| crystal | symmetry | case | experimental value | method | remark | result |
|---|---|---|---|---|---|---|
| NiAs-type magnesium telluride | #194 | uniaxial strain ε = -0.5% along [1-100] | - | DFT-LDA | - | hole effective mass (harmonic mean over directions) 0.282 m₀; elastic strain energy 0.135 meV/atom; σ (uniaxial, tension positive) -0.311 GPa |
| tetragonal lanthanum cobalt oxyphosphide | #129 | - | - | HSE06 hybrid DFT | without scattering by electrons or spins, k-mesh untested; metallic, and in good metals electrons carry most of the heat; the lattice part leaves out scattering by electrons, so may be too high | PBEsol Wiedemann-Franz electronic thermal conductivity κel at 300 K 26.00 W/mK; a-axis lattice thermal conductivity at 300 K (BTE, HSE06) 22.82 W/mK; κph,b (300 K, HSE06 BTE) 22.82 W/mK; c-axis lattice thermal conductivity at 300 K from the Boltzmann transport equation with HSE06 5.60 W/mK; isotopically pure mean κL at 300 K (HSE06, BTE) 17.09 W/mK; lattice thermal conductivity (LTC) along the highest-LTC direction, HSE06-BTE, 300 K 22.82 W/mK |
| monoclinic IrCoS4 | #14 | - | - | r2SCAN meta-GGA | metallic, and in good metals electrons carry most of the heat | K/μ 1.41; vl 6.16 km s⁻¹; speed of sound (transverse waves) 3.72 km s⁻¹; Debye-averaged speed of sound 4.12 km s⁻¹; TD 497 K; minimum lattice thermal conductivity κ_min 1.2 W/mK |
| hexagonal Sn3ZnSr2 | #194 | 119Sn Mössbauer spectroscopy | - | r2SCAN meta-GGA | - | average Mössbauer isomer shift (IS) referenced to CaSnO3 or SnO2 2.00 mm/s |
| tetragonal Ga2InMg9 | #123 | - | - | r2SCAN meta-GGA | - | K0 47 GPa |
| orthorhombic AuZnRbS2 | #67 | - | - | r2SCAN+rVV10 | - | ΔE(VB1–VB2) 0.75 eV |
| orthorhombic In3Au6Ca2 | #65 | - | - | r2SCAN meta-GGA | - | interband imaginary permittivity ε″ at 3 eV 4.9; interband imaginary permittivity ε″ at 5 eV 4.4 |
| triclinic Ge3Se4O2 | #1 | +2.4% (010) biaxial strain | - | DFT (PBEsol) | - | lowest zone-center optical phonon frequency (negative if imaginary) 44.86 1/cm; average electronic part of the relative permittivity 7.990; zero-frequency electronic refractive index (directional average) 2.827 |
| tetragonal ordered ZnTe0.5Se0.5 | #122 | substitutional aluminum impurity at the zinc site (Al_{Zn}), under the most favorable growth conditions for the defect | - | r2SCAN+rVV10 with HSE06 band edges | - | defect formation energy ΔHD,q (q = +1, EF = EV) -0.96 eV; defect formation energy ΔHD,q (q = 0, EF = EV) 1.30 eV; defect formation energy ΔHD,q (q = -1, EF = EV) 3.66 eV |
| tetragonal magnesium sulfate | #82 | uniaxial strain ε = -1% along [001] | unstrained MgSO4 (Pnma): volume 11.39 Å³/atom (300 K, diffraction) | r2SCAN meta-GGA | - | mean atomic volume 16.9 Å³ per atom |
| SrIn2N2 | P63/mmc | (11-20) surface, 7.0 Å film | - | DFT-LDA | - | valence band maximum below the vacuum level 3.24 eV |
| rhombohedral In2CaN2 | #166 | - | - | r2SCAN+rVV10 | - | volumetric mass density 6.13 g/cm³; cohesive energy (E_coh) 4.05 eV atom⁻¹ |
| TiSnTe2 | R-3m | - | - | r2SCAN+rVV10 | - | Fermi-level density of states g(EF) in the presence of SOC 0.60 per eV per atom |
| orthorhombic RuVAs | #62 | double counting: fixed, bands: pbesol, kelvin: 600 | - | PBEsol+DMFT at 600 K with a fixed double counting, paramagnetic | - | energy gap from paramagnetic DMFT 0.0 eV; DMFT quasiparticle mass enhancement m*/mb 1.96; linear specific-heat coefficient γ (DMFT, per f.u.) 14.7 mJ/(mol K²); largest PM-state long-lived site magnetic moment along one axis calculated with DMFT 0.94 Bohr magnetons; maximum root-mean-square z component of the instantaneous local moment in DMFT 2.11 Bohr magnetons |
| orthorhombic MnCa3N3 | #63 | - | MnCa3N3 (phase not stated): Néel temperature 85 K | r2SCAN meta-GGA | - | Neel temperature 77 K; TMF 106 K; θCW -129 K; spin-wave bandwidth 32 meV; largest spin-wave velocity 18 km s⁻¹ |
| trigonal IrRhLa6 | #163 | - | - | r2SCAN meta-GGA | - | volume-normalised absorption cross-section of a small spherical particle in water over 400–700 nm 22 μm²/μm³; volume-normalised absorption cross-section of a small spherical particle in water over 700–1350 nm 5.2 μm²/μm³ |
| InSiP3 | Pnma | - | - | r2SCAN + SOC | The undoped crystal's own electrons and holes change the coefficient by 10 μV/K or more up to 10¹⁸ per cm³ at 300 K, up to 10¹⁹ at 600 K and up to 10²⁰ at 900 K, and the second set's often at heavier doping and lower temperature too. Those values, of which some even have their sign reversed, hang on the gap, and on giving electrons and holes the same relaxation time. r2SCAN usually makes a gap too narrow. HSE06 gives these bands a gap of 0.50 eV | Seebeck coefficient at zero doping and T = 300 K -73 uV/K; Seebeck coefficient at zero doping and T = 600 K -44 uV/K; Seebeck coefficient at zero doping and T = 900 K -31 uV/K |
| trigonal Hg6SSe4Te | #156 | keeping the Cd6SSe4Te lattice | - | HSE06 hybrid DFT | - | computed Eg 0.00 eV |
| BaLuO6Br | P312 | at 9 GPa | - | r2SCAN+D3(BJ)-ATM | - | lowest zone-center optical phonon frequency (negative if imaginary) -92.63 1/cm; average electronic part of the relative permittivity 3.709; zero-frequency electronic refractive index (directional average) 1.926 |
| YAg2GaSi | Cmcm | - | - | HSE06 hybrid DFT | - | formation energy -0.42 eV atom⁻¹ |
| triclinic C15H9N3O2 | #2 | - | - | r2SCAN+rVV10 | - | hole effective mass at 4° from the c* axis 2.6 m₀; mh* (3° from b) 11 m₀; mh* (4° from a*) 21 m₀ |
| rhombohedral SnInPdBa | #160 | - | - | DFT (PBEsol) | - | lowest zone-center optical phonon frequency (negative if imaginary) 76.57 1/cm; phonon-limited basal-plane resistivity at 300 K 29.58 uOhm cm; phonon-limited resistivity along the c axis at 300 K 63.48 uOhm cm; λe-ph 0.517; electron mean free path at 300 K 6.229 nm |
| Nb3Pt/Ge(111) Schottky contact | - | - | - | r2SCAN with HSE06 band edges | this method failed its lab check | Ec − EF at the interface 0.70 eV; EF − Ev at the interface -0.04 eV |
| orthorhombic Al3CuAg2 | #65 | - | - | r2SCAN meta-GGA | doubtful | lowest zone-center optical phonon frequency (negative if imaginary) 76.55 1/cm |